{"formula": "Cd2Sb2O7 (Fd-3m, Z = 8, powder, X-ray diffraction)", "source": "measured", "unit cell volume [Å³]": 1079}
{"formula": "EuSe (Fm-3m, Z = 4)", "source": "measured", "unit cell volume [Å³]": 237.8}